Calculated properties

r2SCAN+SOC predicts that holes in ZnMoTeO6 (P21212) has a highest power factor over relaxation time (300 K) of 22 ×10¹⁰ W/(m K² s), a highest power factor over relaxation time (600 K) of 26 ×10¹⁰ W/(m K² s) and a highest power factor over relaxation time (900 K) of 24 ×10¹⁰ W/(m K² s).
r2SCAN predicts that BiNiTe (No. 31) (remark: metallic, and in good metals electrons carry most of the heat) has a bulk over shear modulus of 2.15, a longitudinal sound speed of 3.73 km/s, a transverse sound speed of 2.00 km/s, a mean sound speed of 2.23 km/s, a Debye temperature of 232 K and a minimum lattice thermal conductivity of 0.53 W/(m K).
r2SCAN predicts that Ta4V2Ga3C3 (C2/c) has an electrons per atom (filled shells, Ga 4p) of 2.3, a band centre from the Fermi level (filled shells, Ga 4p) of -3.53 eV, an electrons per atom (filled shells, C 2p) of 3.3 and a band centre from the Fermi level (filled shells, C 2p) of -5.10 eV.
r2SCAN predicts that Li2CuSn (No. 216) has a volume of 15.3 Å³ per atom. Measurements on it find a volume of 15.49 Å³/atom (diffraction).
r2SCAN gives Ti3MoNi (No. 63) a shear modulus of 71.7 GPa, a Young's modulus of 187 GPa, a Poisson ratio of 0.30, a density of 6.66 g/cm³, a hydrostatic bulk modulus of 159 GPa and a universal anisotropy index of 0.14.
r2SCAN gives Ga7AlO12(001) (No. 2) (top layer O, then 2 Ga, O and O) an outer atoms move out from slab middle (O) of 0.01 Å.
HSE06 predicts that Li substituting for Cu in PtCu3 (Pm-3m) (1 in 24) has a substitution energy of -0.54 eV.
r2SCAN predicts that Li2NdGdF8 (No. 82) (remark: 4f levels left out) has an energy above hull of 16 meV/atom, a density of 5.09 g/cm³ and a net moment without the 4f moments of Nd of 7 μB per formula unit.
r2SCAN predicts that Hf4GaC2Te (No. 187) has a resistivity times mean free path along worst axis of 73.2 ×10⁻¹⁶ Ω m².
HSE06 gives Li2BaTiO4 (No. 121) a calculated smallest direct gap of 6.262 eV.
r2SCANh gives Ba2MgS2Br2 (No. 139) (-1% biaxial strain in the (100) plane) a calculated smallest direct gap of 3.898 eV.
PBEsol gives CrHf2NbN4 (No. 12) a density of states within about 0.2 eV of the Fermi level of 0.468 states/eV per atom, a spin polarisation near the Fermi level of 23.95 % and a largest spin moment on one atom of 2.070 μB.